spinel ZnCr2O4 / r2SCAN / a-axis length: 8.323 angstrom [measured: a = 8.327 Å (spinel, X-ray diffraction)]
Cr2Ni13 (P-1) / r2SCAN / calculated electronic band gap: 0.0 eV
Bi2MgHfO6 (R3, #146), electrons / r2SCAN with spin–orbit coupling / peak thermoelectric power factor per relaxation time at room temperature: 9.7 ×10¹⁰ W/(m K² s) / peak thermoelectric power factor per relaxation time at 600 K: 23 ×10¹⁰ W/(m K² s) / peak thermoelectric power factor per relaxation time at 900 K: 32 ×10¹⁰ W/(m K² s)
Ag2SnH6 (P-3m1) / r2SCAN / min. optical phonon freq. at Γ (imag. as negative): -265.2 cm-1
SrNbH5 (Pnnm, #58) / r2SCAN / volume per atom: 11 Å3/atom
SnGeS3 (P21/c), sheet, 1 layer / sX-LDA / calculated smallest direct gap: 2.321 eV [measured: bulk SnGeS3 (P21/c): band gap 2.23 eV]
MgZr3Co2 (P4/mmm, #123), (101) slab, 8.8 Å film / HSE06 (remark: doubtful) / electron work function: 3.8 eV
amorphous O0.6Y0.4, H-on-O substitution (H_O), mean over sites, Fermi level at the valence band's top, against H2 molecules and O2 molecules / HSE06 (remark: this method failed its lab check; a learned potential made the glass) / ΔHf of the defect, charge state +1: 1.12 eV / ΔHf of the defect, charge state 0: 5.65 eV / ΔHf of the defect, charge state -1: 10.39 eV
WAl5 (P6322, #182) / r2SCAN / phonon contribution to the Helmholtz free energy (T = 50 K): 48 meV/atom / phonon contribution to the Helmholtz free energy (T = 100 K): 47 meV/atom / phonon contribution to the Helmholtz free energy (T = 200 K): 36 meV/atom / phonon contribution to the Helmholtz free energy (T = 298 K): 17 meV/atom / phonon contribution to the Helmholtz free energy (T = 600 K): -83 meV/atom / phonon contribution to the Helmholtz free energy (T = 1000 K): -273 meV/atom
SrAu2GaGe (P4/nmm, #129) / r2SCAN / Sr 4d contribution to N(EF) in states per eV per Sr atom: 0.45 / Au 5d contribution to N(EF) in states per eV per Au atom: 0.12 / Ga 4s contribution to N(EF) in states per eV per Ga atom: 0.056 / Ga 4p contribution to N(EF) in states per eV per Ga atom: 0.44 / Ge 4s contribution to N(EF) in states per eV per Ge atom: 0.045 / Ge 4p contribution to N(EF) in states per eV per Ge atom: 0.61
MnFe3Ir12 (P4/mmm, #123) / r2SCAN / bulk modulus: 301 GPa
TiCoIrSn (I-4m2) / PBEsol / ΔEf: -0.5 eV per atom
Cs8At3Br4 (C2/m) / HSE06 / calculated electronic band gap: 0.0 eV
Fe2V3Sb(PO4)6 (P1, #1) / r2SCAN+U / ΔE to next VB (same spin): 0.13 eV / E_VBM − E_VBM(opposite spin): 0.08 eV
PbSbF7 (P-1, #2) / r2SCAN+rVV10 / 5p-projected electron count per Sb site in the occupied bands: 0.8 / centroid of the occupied Sb 5p PDOS (E_VBM = 0): -4.91 eV / 2p-projected electron count per F site in the occupied bands: 5.6 / centroid of the occupied F 2p PDOS (E_VBM = 0): -2.69 eV
LaYAg2Sb4 (P4mm, #99) / r2SCAN+rVV10 / imaginary part of the interband dielectric function at 0.5 eV: 27 / imaginary part of the interband dielectric function at 0.75 eV: 17 / imaginary part of the interband dielectric function at 1 eV: 13 / imaginary part of the interband dielectric function at 1.25 eV: 12 / imaginary part of the interband dielectric function at 1.5 eV: 16 / imaginary part of the interband dielectric function at 2 eV: 14